Boltzmann equation in the hybrid HSE06 run on β-GaN, temperature: 300 finished: mean lattice thermal conductivity in HSE06 at 300 K = 226.4 W/(m K), lattice thermal conductivity in its worst direction at 300 K by the Boltzmann equation in HSE06 = 226.37 W/(m K), ratio of the best direction's lattice thermal conductivity to the worst's at 300 K by the Boltzmann equation in HSE06 = 1.00, mean width of the phonons, as a share of their frequency, at 300 K by the Boltzmann equation in HSE06 = 0.16 %, share of the lattice thermal conductivity that is tunnelling between modes at 300 K by the Boltzmann equation in HSE06 = 0.59 % [measured: GaN (P63mc): thermal conductivity = 210 W/(m K) (300 K)]